DFT results

ErMgPd (P-62m); r2SCAN meta-GGA; λ_dip (reflectance): 390 nm; R_min at the reflectivity dip: 38 %
(310) Mn3SnB surface (Pm-3m); r2SCAN meta-GGA; electron work function: 4.18 eV
C8H12CdN8O4 (P21/c); r2SCAN+rVV10; density of states effective mass for electrons: 4.3 m0; CB effective density of states at 300 K: 2.2e+20 cm^-3; energy distance from the lowest conduction band to the next: 0.00 eV; m_h: 4.6 m0; m*_DOS,h: 9.5 m0; valence band effective density of states N_v at 300 K: 7.3e+20 cm^-3
diopside (calcium magnesium metasilicate); optB88-vdW; average volume per atom: 11.1 Å3/atom [experiment: volume = 10.98 Å³/atom (diffraction)]
(2-1-16) CoCr(BO3)2 surface (R-3); r2SCAN+U; surface energy γ: 1.38 J m⁻²
Na2NiV2O4F6·2H2O (P21/c); r2SCAN+U; elastic constant C11: 119 GPa; elastic constant C12: 42.5 GPa; elastic constant C13: 23.9 GPa; elastic constant C22: 82.1 GPa; elastic constant C23: 32.0 GPa; elastic constant C33: 71.8 GPa
Ca5CrN5 (Pbcm); r2SCAN meta-GGA; average volume per atom: 15.1 Å3/atom
Li2Ga (Cmcm), +2% uniaxial strain along [010]; DFT-LDA; lowest zone-centre optic mode frequency (negative when imaginary): 82.08 cm⁻¹
CaGe2O5 (Pbam); r2SCAN meta-GGA; ΔH_f: -2.28 eV atom⁻¹
LaYSc3 (C2/m); r2SCAN meta-GGA; electronic DOS at the Fermi energy: 1.45 per eV per atom
YMnRu (Imma); r2SCAN meta-GGA; ε_2 at 0.5 eV excluding the intraband (Drude) term: 75; ε_2 at 0.75 eV excluding the intraband (Drude) term: 51; ε_2 at 1 eV excluding the intraband (Drude) term: 39; ε_2 at 1.25 eV excluding the intraband (Drude) term: 33; ε_2 at 1.5 eV excluding the intraband (Drude) term: 30; ε_2 at 2 eV excluding the intraband (Drude) term: 21
Ca4AgO5 (I4/m); MACE-MPA-0 (machine-learned potential); lowest zone-centre optic mode frequency (negative when imaginary): 125.3 cm⁻¹
Ti2SiMoC4 (P3m1); r2SCAN meta-GGA; average volume per atom: 12.3 Å3/atom
(110) Ba5Sb2O2 surface (P4/mmm); r2SCAN+rVV10; surface energy γ: 0.66 J m⁻²
Cu2GaBSe4 (I-4), (101) surface, ending in Se over B, Se and Ga, from the bulk band edges; HSE06 hybrid DFT; surface electron affinity (EA): 3.69 eV
TaCl4F (I-4); r2SCAN+rVV10; average frequency weighted by the Ta partial VDOS: 154 cm⁻¹; average frequency weighted by the Cl partial VDOS: 189 cm⁻¹; average frequency weighted by the F partial VDOS: 306 cm⁻¹
CuTa2O6 (Imm2); r2SCAN meta-GGA; average electron effective mass: 12.00 m0
Na2PtH4 (I4/mmm); r2SCAN meta-GGA; average linear thermal expansivity at T = 300 K: 41.0 ppm/K; average Gruneisen parameter at 300 K: 1.52; thermal pressure coefficient γ_V at 300 K: 2.8 MPa/K; ZPE-induced relative change in equilibrium volume: 3.40 % of volume; equilibrium volume at 300 K: 13.60 Å3/atom; density at 300 K: 4.27 g/cc [experiment: volume = 13.49 Å³/atom (diffraction)]
KCe(CO3)(PO4) (P21); r2SCAN+SOC; spin splitting of the valence band: 0.00 meV; spin-splitting energy ΔE (CB): 14 meV; spin-splitting coefficient α_CB: 0.06 eV Å
Rb2PbTe3O12 (R-3m); r2SCAN meta-GGA; ΔH_f: -1.28 eV atom⁻¹
CsBi4F13 (I-4); r2SCAN meta-GGA; average electron effective mass: 2.00 m0
Zr4CoPd4Sn4 (P-43m), j: 0.55, double counting: fixed, bands: r2scan, kelvin: 600; r2SCAN+DMFT at 600 K with J = 0.55 eV and a fixed double counting; spectral weight on magnetic ions normalised to the total at the poorer edge of the DMFT energy gap, assigned 0 if there is no gap or a broad band sets it: 0.00 %
La3AlVS7 (P63); r2SCAN and HSE06; frequency of the most intense IR-active phonon: 247 cm⁻¹; intensity of the strongest infrared line: 1312 km/mol; total integrated IR intensity: 5552 km/mol; highest polar LO phonon frequency: 490 cm⁻¹
BaGaSb (P3m1); DFT (PBEsol); average volume per atom: 31.1 Å3/atom